Calculations on a BaCuBiSe$_3$(010) slab [No. 11] (8.3 Å thick film) with AM05 yield a surface ionization potential of 4.10 eV. With r2SCAN, we obtain for CaLa$_2$Ru$_6$P$_6$ [No. 71] a mean Ca Bader volume of 13.6 Å³, a mean La Bader volume of 21.2 Å³, a mean Ru Bader volume of 16.6 Å³ and a mean P Bader volume of 17.6 Å³. Calculations on a $\mathrm{Ge_{Si}}$ center in SrCu$_2$SiS$_4$ [No. 121] (1-in-4 replacement) with HSE06 yield a computed largest eigenvalue gap in the neighborhood of the Fermi level of 2.353 eV and a computed energy separation between the highest filled and lowest empty states of 2.353 eV. Measurements on undoped SrCu2SiS4 (P3121) find a band gap of 3.04 eV (powder, 295 K, diffuse reflectance). Calculations on LiSrGaN$_2$ [No. 12] with HSE06 yield an electronic dielectric constant of 5.24, a refractive index n of 2.29, a birefringence of 0.020, a reflectance R (hν < E$_g$) of 0.154 and an electronic contribution to the polarizability of 9.06 Å³ per formula unit. Calculations on ZnCdSi$_2$P$_3$As [No. 1] with r2SCAN yield an orientationally averaged electronic relative permittivity ε$_r$,∞ of 10.01 and a n$_∞$ (orientational average) of 3.164. Calculations on barium digermanate [No. 64] with r2SCAN yield a NN Ge–O separation of 1.73 Å and a NN Ba–O separation of 2.79 Å. Calculations on Ra$_2$TeSe [No. 166] with r²SCAN with spin–orbit coupling yield a Δ$_{SO}$ of 0.75 eV, a spin-splitting energy ΔE (VB) of 0.00 meV, a VB spin-splitting coefficient α of 0.00 eV Å, a conduction-band spin splitting Δ$_c$ of 0.00 meV and a conduction-band spin-splitting coefficient α of 0.00 eV Å. Calculations on C9H5N [P-1] (at 3 GPa) with rVV10 yield a volume of 9.2 Å^3/atom. Measurements on C9H5N (P-1) at ambient pressure find a volume of 11.28 Å³/atom (120 K, diffraction).